Compound, Symmetry, Case, Method, Remark, Result, measured
trigonal ordered In0.5Ga0.5P, P3m1, +2.4% uniaxial strain along [0001], GW (G0W0 from PBE), -, calculated lowest direct band-gap energy E_dir 1.261 eV, "unstrained In0.5Ga0.5P (alloy, F-43m): band gap 1.9 eV (298 K, direct, random alloy (disordered Ga/In))"
Ti2CuAg, P4/mmm, -, DFT (PBEsol), -, "frequency of the lowest Γ-point optical mode (negative values denote imaginary frequencies) 104.3 1/cm; basal-plane ρ_e-ph at 300 K 22.28 micro-ohm cm; ρ_c (phonon-limited, 300 K) 40.74 micro-ohm cm; electronic mean free path ℓ at 300 K 2.753 nm", -
cubic Pt6NiSi, Fm-3m, -, r2SCAN meta-GGA, -, ΔH_f -0.22 eV per atom, -
cubic Na2Te, Fm-3m, at 6 GPa, HSE06 hybrid DFT, -, calculated bandgap 3.51 eV, -
rhombohedral ZrBa2P2Cl2, R-3m, no spin, DFT (PBE), -, calculated bandgap 0.28 eV, -
Cs2CdIBr3, Cc, -, r2SCAN meta-GGA, -, ρ 3.90 g cm⁻³; ΔE vs. competing phases 15 meV/atom; cohesive energy 2.67 eV per atom, -
PbSiO3, Pm-3m, -0.8% biaxial strain in the (111) plane, PBE+SOC, -, conduction-band effective mass 0.29 m_e, -
trigonal HfMg2Br6, P3m1, -, r²SCAN+rVV10, the crystal is unstable, energy required to release solid Br 1.40 eV per atom, -
orthorhombic BeNiMo, Cmcm, -, r2SCAN meta-GGA, -, average volume per atom 11.1 Å³/atom, -
Hf, Fm-3m, -, PET-OMAD-S (machine-learned potential), -, longitudinal sound speed in the polycrystalline material 3.309 km/s; S-wave velocity of the polycrystalline material 1.479 km/s; Debye temperature from elastic wave velocities 178.2 K, "Hf (P63/mmc): longitudinal speed of sound 3840 m/s (polycrystal); Hf (hcp, P63/mmc): transverse speed of sound 2000 m/s; Hf (phase not stated): Debye temperature 252 K (mostly from low-temperature calorimetry)"
Pb2HgF6, Immm, -, r2SCAN meta-GGA, -, total magnetic moment per atom 0.00 μB/atom, -
CaPdSi, Pnma, -, DFT (PBE), -, ρ 5.02 g cm⁻³; ΔE vs. competing phases 40 meV/atom; cohesive energy 4.14 eV per atom; density of states at the Fermi level 0.53 per eV per atom, -
tetragonal GeS2, I-42d, -, r2SCAN meta-GGA, -, ε(0) 8.0, -
tetragonal Ag2Y, I4/mmm, -, DFT (PBEsol), -, average volume per atom 20.5 Å³/atom, -
2H-MoS2, P63/mmc, "neutral Mo vacancy, 24-atom cell", PBE+D3(BJ), -, average outward breathing displacement of the defect's nearest neighbours -0.017 angstrom; largest displacement of a host atom 0.029 angstrom, -
ZnO, -, -, DFT (PBEsol), -, unit-cell parameter a 3.231 angstrom; c lattice constant 5.216 angstrom; ρ 5.730 g cm⁻³; mean distance to the closest neighbouring atom 1.970 angstrom; closest interatomic contact involving zinc 1.970 angstrom, "a = 3.25, c = 5.206 Å, density 5.6 g/cm³ (zincite)"
triclinic Pb2NaCsSe3, P-1, -, r²SCAN+rVV10, -, average volume per atom 31.7 Å³/atom, -
AlN, -, -1.5% uniaxial strain along [1-100], DFT (PBEsol), -, average transverse strain 0.390 %, -
rhombohedral Bi2MnSe2Te2, R-3m, "isolated sheet, 1 layer", CHGNet 0.3.0+D3(BJ) (machine-learned potential), -, cleavage energy E_cl 0.35 J/m^2, -
SrCa2SnS4, R-3m, -, r2SCAN meta-GGA, -, average volume per atom 24.8 Å³/atom, -
CsSH, I4/m, -, r2SCAN meta-GGA, -, calculated minimum direct band gap 3.89 eV, -
wurtzite ZnTe, -, at 6 GPa, DFT (PBEsol), -, unit-cell parameter a 4.141 angstrom; c lattice constant 6.841 angstrom; ρ 6.310 g cm⁻³; mean distance to the closest neighbouring atom 2.545 angstrom; shortest Zn–neighbor distance in the first coordination shell 2.545 angstrom; maximum distance from Zn to its first-shell neighbors 2.547 angstrom, "ZnTe (wurtzite, P63mc) at ambient pressure: a = 4.31, c = 7.09 Å (298 K); ZnTe (zincblende, F-43m) at ambient pressure: density 5.7 g/cm³"
cubic Y3CSb, Pm-3m, -, r2SCAN meta-GGA, -, ΔH_f -0.78 eV per atom, -
γ-TeO2, -, -, HSE06 hybrid DFT, -, average volume per atom 16.5 Å³/atom, volume 15.23 Å³/atom (diffraction)